Ga2Cd3Te6 (C2) | r2SCAN meta-GGA | shear modulus 15 GPa | Young's modulus E 38 GPa
face-centered cubic Al (111)/cubic MgTe2 (100) interface, coincidence cell 2 | r2SCAN+rVV10 (remark: this method failed a lab check: work of separation) | ideal work of separation (W_sep) 0.754 J m-2
Si2O3Cl2 (R-3) | r2SCAN+rVV10 | average net Bader charge per Si atom 3.30 e | average net Bader charge per O atom -1.69 e | average net Bader charge per Cl atom -0.77 e
MoNb2Ti6 (P-3m1) | r2SCAN meta-GGA (remark: elastically unstable) | ρ_calc 6.12 g/cm3
In6Ni5Y7Ge3 (P-6) | r2SCAN meta-GGA | unscreened plasma frequency 2.39 eV | root-mean-square Fermi velocity 3.62 ×10⁵ m/s | ρλ 33.3 ×10⁻¹⁶ Ω m² | plasma frequency along the direction where it is lowest 1.18 eV | largest intraband plasma frequency 3.79 eV | ρλ product along the best axis 13.7 ×10⁻¹⁶ Ω m²
AgCu2Zr2 (P4/mbm) | r2SCAN meta-GGA | density of states at the Fermi level 0.94 per eV per atom
orthorhombic dicalcium silicide, sodium substitutional on calcium (Na_Ca), site 4c at 0.02 0.25 0.18, in the growth that favours it most | r2SCAN with HSE06 band edges | formation energy ΔEf with the Fermi level at the center of the bandgap 0.52 eV
V2Te2O9 (P21/c), antimony substitutional on tellurium (Sb_Te), site 4e at 0.46 0.22 0.56 | HSE06 hybrid DFT | (-/+) thermodynamic transition level above the valence band edge 1.13 eV | (-/+) thermodynamic transition level below the conduction band edge 2.10 eV
Si→C substitution at the Er3Si5(0001)/Si(111) junction interface, 1.3×10¹⁴ per cm² | r2SCAN meta-GGA (remark: another sort of site lies lower; an idealized interface; this method failed its lab check) | n-type Schottky barrier height 0.13 eV | valence-band Schottky barrier 0.65 eV
TlScTe2 (R-3m) | r2SCAN+rVV10 | ratio of bulk to shear moduli (K/G) 1.65 | P-wave velocity VP 3.25 km s⁻¹ | shear-wave speed cs 1.88 km s⁻¹ | mean sound speed 2.09 km s⁻¹ | Debye temperature θD 198 K | minimum lattice thermal conductivity κ_min 0.39 W/(m·K)
Pb3Se2O6I2 (C2/c) | r2SCAN meta-GGA | ΔE(VB1–VB2) 0.00 eV
(212)-oriented Cd3Ni surface (P42/mnm), no spin | r2SCAN meta-GGA | surface formation energy 0.9 J m-2
Ga3AgAu4Sr2 (C222), neutral silver-on-gold antisite (Ag_Au) (site 1 of 3), 30-atom cell, from the pure elements | r2SCAN meta-GGA | formation energy E_f 0.6 eV
ZrTiN2 (I41/amd), spin-orbit: if heavy | r2SCAN with the coupling to phonons | electronic heat capacity coefficient calculated with r2SCAN, after any correction for spin-orbit interaction 7.73 mJ/(mol K²)
ScS (P63/mmc) | HSE06 hybrid DFT | calculated band gap 0.0 eV [experimental value: ScS (Fm-3m): band gap = 0 eV (a metal, no gap)]
HgTlSbTe3 (Cmc21) | r2SCAN+rVV10 | occupied Sb 5s band center relative to the valence band maximum -8.87 eV | n(Sb 5p) per atom summed over filled states 2.7 | n(Te 5s) per atom summed over filled states 1.9 | occupied Te 5s band center relative to the valence band maximum -10.98 eV | n(Te 5p) per atom summed over filled states 4.4 | occupied Te 5p band center relative to the valence band maximum -2.34 eV
Y3CS2 (C2/m) | r2SCAN meta-GGA (remark: metallic, and in good metals electrons carry most of the heat) | ratio of bulk to shear moduli (K/G) 1.42 | P-wave velocity VP 6.50 km s⁻¹ | shear-wave speed cs 3.92 km s⁻¹ | mean sound speed 4.33 km s⁻¹ | Debye temperature θD 478 K | minimum lattice thermal conductivity κ_min 1.1 W/(m·K)
Mo (Im-3m) | r2SCAN meta-GGA | unscreened plasma frequency 8.65 eV | root-mean-square Fermi velocity 9.04 ×10⁵ m/s | ρλ 6.22 ×10⁻¹⁶ Ω m² [experimental value: plasma energy = 7.2 eV (295 K, Drude fit); Mo (Im-3m): product of resistivity and mean free path = 7.7 10⁻¹⁶ Ω m² (film, 295 K, by Fuchs' model, Fuchs-Sondheimer fit of resistivity against thickness)]
rock-salt GaTe (Fm-3m), (111) surface, ending in Ga over Te | r2SCAN meta-GGA | work function Φ 4.5 eV
InMnPt2 (I4/mmm) | r2SCAN meta-GGA | real part of the relative permittivity at 633 nm -0.53 | imaginary part of the relative permittivity at 633 nm 17
AuFe4Zr (F-43m) | r2SCAN meta-GGA | unscreened plasma frequency 3.04 eV | root-mean-square Fermi velocity 3.77 ×10⁵ m/s | ρλ 24.3 ×10⁻¹⁶ Ω m² | current spin polarization 71 %
chalcopyrite copper aluminum disulfide | LMBJ | calculated width of the largest electronic gap close to EF 2.492 eV | calculated energy gap between occupied and unoccupied states 2.492 eV [experimental value: band gap = 3.5 eV (chalcopyrite, direct)]
lithium indium diselenide (R-3m) | HSE06 hybrid DFT | calculated smallest direct gap 1.87 eV | calculated band gap in the presence of spin-orbit coupling 1.58 eV [experimental value: LiInSe2 (Pna21): band gap = 2.83 eV (300 K, UV-vis-NIR transmission), band gap = 2.86 eV]
MgSb2 (I4122), temperature: 600, bands: hse06, carriers: holes, doping: 19 | strained cells' levels (r2SCAN, without spin-orbit coupling) | valence-band deformation potential 1.0 eV